Q: What volume of the conventional unit cell has been measured for CeAs2Pd3 (C2/m, 36 atoms per cell, diffraction)?
A: 653.1 Å³, or 18.14 Å³ per atom.

Q: What volume of the conventional unit cell has been measured for Sr3GaP3 (Cmce, 56 atoms per cell, single crystal, 200 K, single-crystal X-ray diffraction)?
A: 1488 Å³, or 26.57 Å³ per atom.

Q: What volume of the conventional unit cell has been measured for Zr3Fe (Cmcm, 16 atoms per cell, polycrystal, powder XRD)?
A: 321.6 Å³, or 20.10 Å³ per atom.

Q: What volume of the conventional unit cell has been measured for RhSn (P213, Z = 4)?
A: 134.4 Å³, or 16.80 Å³ per atom.

Task: give the experimental result for PbS (Fm-3m, Z = 4, 150 K, diffraction).
Answer: volume of the conventional unit cell 207.3 Å³, or 25.91 Å³ per atom

Q: What volume of the conventional unit cell has been measured for Y (hcp, P63/mmc, 2 atoms per cell)?
A: 65.96 Å³, or 32.98 Å³ per atom.

Q: What volume of the conventional unit cell has been measured for LaGaO3 (R-3c, hexagonal axes, Z = 6, diffraction)?
A: 357.4 Å³, or 11.91 Å³ per atom.

Task: give the experimental result for BaEu2NiO5 (Immm, Z = 2, diffraction).
Answer: volume of the conventional unit cell 256.2 Å³, or 14.24 Å³ per atom